Calculations on RbTlS3 [P21] with r²SCAN+rVV10 yield a conduction-band density-of-states effective mass of 1.7 m₀, an effective density of states in the conduction band at room temperature of 5.5e+19 cm⁻³, a gap to the next-higher conduction band of 0.71 eV, an effective mass of holes of 1.4 m₀, a hole density-of-states effective mass of 3.5 m₀ and a valence-band effective DOS at room temperature of 1.7e+20 cm⁻³.
With HSE06, we obtain for PdCuZn2 [Fm-3m] a calculated electronic band gap of 0.00 eV.
With r²SCAN with HSE06 band edges, we obtain for P on Si's site in TiSi2O6 [C2/c] a zero-phonon transition energy for hole capture by the q = 0 defect of 4.22 eV, a dFC (hole capture, initial charge state 0) of 0.55 eV, an average phonon energy for hole capture in charge state 0 of 99 meV, a lower bound on the Huang–Rhys factor S for hole capture in charge state 0 of 5.6, a classical barrier for nonradiative hole capture in charge state 0 of 6.09 eV and an emission peak energy for radiative hole capture in charge state 0 of 3.67 eV.
Calculations on MnTe2S6 [C2/m] with r²SCAN+rVV10 yield a maximum atom-resolved spin moment of 3.067 μB.
Calculations on HgZn3STe3 [R3m] with r²SCAN+rVV10 yield a volume of 27.4 Å^3/atom.
Calculations on triclinic CuWO4 [P-1] with Boltzmann equation in r²SCAN+U (remark: without scattering by spins) yield a κL,max/κL,min at room temperature from the r²SCAN+U phonon BTE of 3.24, a κ_lat along the lowest-conductivity axis (T = 300 K, BTE, r²SCAN+U) of 2.87 W/m·K and a mean phonon thermal conductivity κph at room temperature calculated using r2SCAN with a Hubbard U correction of 6.43 W/m·K.
With r2SCAN, we obtain for YSc2Au [Immm] a main component Vzz of the EFG tensor at Y of -3.91 ×10²¹ V/m², a η of the EFG at Y of 0.92, a main component Vzz of the EFG tensor at Sc of 3.47 ×10²¹ V/m², a η of the EFG at Sc of 0.41, an absolute value of the nuclear quadrupole coupling constant of scandium of 18.4 MHz and a Sc NQR frequency ν_NQR (highest line) of 3.88 MHz.
With r2SCAN, we obtain for Yb2(C2O4)(HPO3)2·4H2O [P-1] a ΔHf of -1.71 eV per atom.
With r²SCAN with spin–orbit coupling, we obtain for LuGaO3 [P63cm] a spin-orbit-induced spin splitting in the valence band of 0.00 meV and a conduction-electron spin splitting of 0.00 meV.
With r²SCAN+rVV10, we obtain for La2Pd2In [P4/mbm] a bulk modulus B of 79 GPa. Measurements on it find a bulk modulus of 48 GPa (linear compressibilities under hydrostatic pressure).
Calculations on Ca6N2Se3 [R-3c] with r2SCAN yield an energy above the ground-state hull of 0.0 meV/atom, a crystal binding energy relative to isolated atoms of 4.43 eV per atom and a ρ of 3.50 g/cm3.
With r2SCAN, we obtain for Ca2C2At [C2/c] a bare Drude plasma energy of 2.17 eV, a minimum unscreened plasma energy over polarizations of 1.53 eV, a lowest plasmon energy of 1.81 eV, an energy width of the transparent range above the plasmon of 0.17 eV, a percentage of solar radiation absorbed by an opaque slab of 76 % and a luminous transmittance of a 10 nm thick film of 80 %.
Calculations on a 2D slab of CaOBr [C2/m] (3 monolayers) with r²SCAN+D3(BJ) yield a cleaving energy of 0.22 J/m^2.
Calculations on the (010) surface of Sr2InIrO6 [P21/c] (ending in O over O and SrO, from the bulk band edges) with r2SCAN yield a valence band maximum below the vacuum level of 5.10 eV.
Calculations on KSiF6 [R-3m] with HSE06 yield a magnitude of the largest F magnetic moment within atomic spheres of 0.16 μB.
Calculations on Cs4UNp3Se8 [R-3m] with r²SCAN+rVV10 yield a net magnetic moment μ of 0.94 Bohr magnetons per atom.
Calculations on Ge30Si16Se41S13 glass with r²SCAN+rVV10 (remark: a learned potential made the glass) yield a mass density of 3.905 g/cm3, an elastic modulus (E) of 25.6 GPa, an average number of nearest neighbors per atom of 2.91, an average bond length of 2.402 Å and an E_form of -0.252 eV per atom.
Calculations on a random solid solution of MnxTi1−xB (x = 0.75) [Pnma] with r2SCAN yield a volume of 8.8 Å^3/atom.
Calculations on Sc2Pt2Si [C2/c] with r2SCAN yield a spectral extent of optical hyperbolicity of 0.00 eV and an avg. Im ε_inter for λ from 800 to 2500 nm of 42.
With r2SCAN, we obtain for a (121) slab of Y2AlSi2 [Immm] (Y-terminated, with Si beneath) an outward displacement of the outermost Y atoms relative to the slab centre of -0.10 Å.
With r2SCAN, we obtain for a (31-2) slab of AgTi2NbTe6 [C2/m] a work function of 4.79 eV.
With HSE06, we obtain for aluminum selenide [Imm2] a calculated electronic band gap of 2.38 eV. In the lab, Al2Se3 (α) shows a band gap of 3.1 eV.
Calculations on Lu3TlN [Pm-3m] with r2SCAN yield a CIELAB lightness L* of 77, a CIE 1976 a* coordinate of 3, a b* of 5 and a C* of 5.
With r2SCAN, we obtain for the 119Sn Mössbauer resonance in K2SnCl4·H2O [Pnma] a δIS (Sn, rel. to CaSnO3 or SnO2) of 3.78 mm/s, a quadrupole splitting ΔEQ of Sn of 1.08 mm/s, a main component Vzz of the EFG tensor at Sn of -13.0 ×10²¹ V/m² and a η of the EFG at Sn of 0.04.